First-principles data

Compound  Space group  Case  Theory  Result  expt.
4H-NbSe2  P-6m2  -  r2SCAN+DMFT at 600 K with a fixed double counting, paramagnetic  DMFT bandgap Eg in the PM phase 0.0 eV; DMFT quasiparticle mass enhancement m*/mb 1.22; electronic specific heat coefficient γ per formula unit from dynamical mean-field theory 8.4 mJ/(mol K²); maximum DMFT instantaneous local moment √⟨m_z²⟩ 1.69 Bohr magnetons; largest long-lived local moment of the paramagnet along a single axis from dynamical mean-field theory 0.30 Bohr magnetons  band gap 0 eV (a metal, no gap); NbSe2 (2H, P63/mmc): Sommerfeld coefficient 18.51 mJ/(mol K²)
B20 MnSi  -  double counting: fixed, bands: pbesol, kelvin: 600  PBEsol+DMFT at 600 K with a fixed double counting, paramagnetic  DMFT bandgap Eg in the PM phase 0.0 eV; DMFT quasiparticle mass enhancement m*/mb 2.06; electronic specific heat coefficient γ per formula unit from dynamical mean-field theory 13.3 mJ/(mol K²); long-time local moment from DMFT 0.83 Bohr magnetons; instantaneous local moment (DFT+DMFT) 2.05 Bohr magnetons  MnSi (B20, P213): Sommerfeld coefficient 36 mJ/(mol K²) (helical magnetic state); MnSi (P213): band gap 0 eV (a metal, no gap)
Co2Lu  Fd-3m  double counting: fixed, bands: pbesol, kelvin: 600  PBEsol+DMFT at 600 K with a fixed double counting, paramagnetic  DMFT bandgap Eg in the PM phase 0.0 eV; DMFT quasiparticle mass enhancement m*/mb 1.47; electronic specific heat coefficient γ per formula unit from dynamical mean-field theory 9.0 mJ/(mol K²); largest long-lived local moment of the paramagnet along a single axis from dynamical mean-field theory 0.26 Bohr magnetons; maximum DMFT instantaneous local moment √⟨m_z²⟩ 1.455 Bohr magnetons  Co2Lu (Fd-3m): band gap 0 eV (a metal, no gap), Sommerfeld coefficient 26.55 mJ/(mol K²) (zero field, at 0 K, low-temperature heat capacity)
tetragonal Fe2B  -  double counting: fixed, bands: pbesol, kelvin: 600  PBEsol+DMFT at 600 K with a fixed double counting, paramagnetic  DMFT bandgap Eg in the PM phase 0.0 eV; DMFT quasiparticle mass enhancement m*/mb 2.52; electronic specific heat coefficient γ per formula unit from dynamical mean-field theory 45.8 mJ/(mol K²); largest long-lived local moment of the paramagnet along a single axis from dynamical mean-field theory 1.09 Bohr magnetons; maximum DMFT instantaneous local moment √⟨m_z²⟩ 2.03 Bohr magnetons  Fe2B (I4/mcm): band gap 0 eV (a metal, no gap), Sommerfeld coefficient 10.641 mJ/(mol K²)
2H-NbS2  P63/mmc  double counting: fixed, bands: r2scan, kelvin: 600  r2SCAN+DMFT at 600 K with a fixed double counting, paramagnetic  DMFT bandgap Eg in the PM phase 0.0 eV; DMFT quasiparticle mass enhancement m*/mb 1.20; electronic specific heat coefficient γ per formula unit from dynamical mean-field theory 7.6 mJ/(mol K²); largest long-lived local moment of the paramagnet along a single axis from dynamical mean-field theory 0.24 Bohr magnetons; maximum DMFT instantaneous local moment √⟨m_z²⟩ 1.68 Bohr magnetons  NbS2 (2H, P63/mmc): band gap 0 eV (a metal, no gap); NbS2 (P63/mmc): Sommerfeld coefficient 18.39 mJ/(mol K²) (below 10 K, from the heat capacity, on a polycrystal)
Nb2AlC MAX phase  P63/mmc  -  PBEsol+DMFT at 600 K with a fixed double counting, paramagnetic  DMFT bandgap Eg in the PM phase 0.0 eV; DMFT quasiparticle mass enhancement m*/mb 1.08; electronic specific heat coefficient γ per formula unit from dynamical mean-field theory 4.4 mJ/(mol K²); maximum DMFT instantaneous local moment √⟨m_z²⟩ 1.70 Bohr magnetons; largest long-lived local moment of the paramagnet along a single axis from dynamical mean-field theory 0.06 Bohr magnetons  band gap 0 eV (a metal, no gap), Sommerfeld coefficient 6 mJ/(mol K²) (MAX phase, low-temperature heat capacity)
Al10Fe2Ce  Cmcm  -  r2SCAN+DMFT at 600 K with a fixed double counting and no 4f levels on trivalent Ce, paramagnetic  DMFT bandgap Eg in the PM phase 0.0 eV; instantaneous local moment (DFT+DMFT) 1.651 Bohr magnetons; DMFT quasiparticle mass enhancement m*/mb 1.16; long-time local moment from DMFT 0.16 Bohr magnetons; electronic specific heat coefficient γ per formula unit from dynamical mean-field theory 10.2 mJ/(mol K²)  Sommerfeld coefficient 14 mJ/(mol K²) (towards 0 K, from the heat capacity, on a polycrystal); Al10Fe2Ce (phase not stated): optical gap 0.06 eV (single crystal, 10 K, c-f hybridization gap, from shoulder or peak in optical conductivity, approximate, polarized optical reflectivity)
Cr2GeC MAX phase  P63/mmc  double counting: fixed, bands: pbesol, kelvin: 600  PBEsol+DMFT at 600 K with a fixed double counting, paramagnetic  DMFT bandgap Eg in the PM phase 0.0 eV; DMFT quasiparticle mass enhancement m*/mb 1.50; electronic specific heat coefficient γ per formula unit from dynamical mean-field theory 12.6 mJ/(mol K²); largest long-lived local moment of the paramagnet along a single axis from dynamical mean-field theory 0.50 Bohr magnetons; maximum DMFT instantaneous local moment √⟨m_z²⟩ 1.98 Bohr magnetons  Cr2GeC (Cr2AlC type, P63/mmc): band gap 0 eV (a metal, no gap), Sommerfeld coefficient 26.12 mJ/(mol K²) (specific heat)
FeB-type MnB  Pnma  double counting: fixed, bands: pbesol, kelvin: 300  PBEsol+DMFT at 300 K with a fixed double counting, paramagnetic  DMFT bandgap Eg in the PM phase 0.0 eV; DMFT quasiparticle mass enhancement m*/mb 4.58; electronic specific heat coefficient γ per formula unit from dynamical mean-field theory 30.1 mJ/(mol K²); largest long-lived local moment of the paramagnet along a single axis from dynamical mean-field theory 1.15 Bohr magnetons; maximum DMFT instantaneous local moment √⟨m_z²⟩ 2.27 Bohr magnetons  band gap 0 eV (a metal, no gap), Sommerfeld coefficient 5.48 mJ/(mol K²)
V2GeC MAX phase  -  -  r2SCAN+DMFT at 600 K with a fixed double counting, paramagnetic  DMFT bandgap Eg in the PM phase 0.0 eV; DMFT quasiparticle mass enhancement m*/mb 1.19; electronic specific heat coefficient γ per formula unit from dynamical mean-field theory 7.3 mJ/(mol K²); maximum DMFT instantaneous local moment √⟨m_z²⟩ 1.77 Bohr magnetons; largest long-lived local moment of the paramagnet along a single axis from dynamical mean-field theory 0.13 Bohr magnetons  band gap 0 eV (MAX phase, a metal, no gap), Sommerfeld coefficient 19 mJ/(mol K²) (MAX phase, low-temperature heat capacity)
zinc-blende VN  F-43m  double counting: fixed, bands: pbesol, kelvin: 600  PBEsol+DMFT at 600 K with a fixed double counting, paramagnetic  DMFT bandgap Eg in the PM phase 0.0 eV; DMFT quasiparticle mass enhancement m*/mb 1.75; electronic specific heat coefficient γ per formula unit from dynamical mean-field theory 9.8 mJ/(mol K²); largest long-lived local moment of the paramagnet along a single axis from dynamical mean-field theory 0.60 Bohr magnetons; maximum DMFT instantaneous local moment √⟨m_z²⟩ 1.82 Bohr magnetons  VN (B1, Fm-3m): Sommerfeld coefficient 8.6 mJ/(mol K²) (low-temperature specific heat); VN (NaCl type, Fm-3m): band gap 0 eV (a metal, no gap)
Nb5Se4  I4/m  -  r2SCAN+DMFT at 600 K with a fixed double counting, paramagnetic  DMFT bandgap Eg in the PM phase 0.0 eV; DMFT quasiparticle mass enhancement m*/mb 1.12; electronic specific heat coefficient γ per formula unit from dynamical mean-field theory 12.2 mJ/(mol K²); maximum DMFT instantaneous local moment √⟨m_z²⟩ 1.68 Bohr magnetons; largest long-lived local moment of the paramagnet along a single axis from dynamical mean-field theory 0.12 Bohr magnetons  band gap 0 eV (a metal, no gap), Sommerfeld coefficient 18.09 mJ/(mol K²) (at a low temperature, by heat capacity, on a polycrystal)
Al2Mo3C  P4_132  -  r2SCAN+DMFT at 600 K with a fixed double counting, paramagnetic  DMFT bandgap Eg in the PM phase 0.0 eV; DMFT quasiparticle mass enhancement m*/mb 1.10; electronic specific heat coefficient γ per formula unit from dynamical mean-field theory 7.4 mJ/(mol K²); maximum DMFT instantaneous local moment √⟨m_z²⟩ 1.74 Bohr magnetons; largest long-lived local moment of the paramagnet along a single axis from dynamical mean-field theory 0.10 Bohr magnetons  band gap 0 eV (β-Mn type, a metal, no gap), Sommerfeld coefficient 18.66 mJ/(mol K²) (above 5.5 K, by relaxation calorimetry, on a polycrystal)
AlTi4N3  P63/mmc  double counting: fixed, bands: pbesol, kelvin: 600  PBEsol+DMFT at 600 K with a fixed double counting, paramagnetic  DMFT bandgap Eg in the PM phase 0.0 eV; DMFT quasiparticle mass enhancement m*/mb 1.18; electronic specific heat coefficient γ per formula unit from dynamical mean-field theory 3.0 mJ/(mol K²); largest long-lived local moment of the paramagnet along a single axis from dynamical mean-field theory 0.05 Bohr magnetons; maximum DMFT instantaneous local moment √⟨m_z²⟩ 1.55 Bohr magnetons  AlTi4N3 (P63/mmc): band gap 0 eV (a metal, no gap), Sommerfeld coefficient 8.08 mJ/(mol K²)
γ-MoC  P-6m2  -  PBEsol+DMFT at 600 K with a fixed double counting, paramagnetic  DMFT bandgap Eg in the PM phase 0.0 eV; DMFT quasiparticle mass enhancement m*/mb 1.07; electronic specific heat coefficient γ per formula unit from dynamical mean-field theory 1.0 mJ/(mol K²); maximum DMFT instantaneous local moment √⟨m_z²⟩ 1.71 Bohr magnetons; largest long-lived local moment of the paramagnet along a single axis from dynamical mean-field theory 0.07 Bohr magnetons  MoC (NaCl type, Fm-3m): band gap 0 eV (a metal, no gap); MoC (phase not stated): Sommerfeld coefficient 4.4 mJ/(mol K²) (nearly stoichiometric, composition closest to 1:1)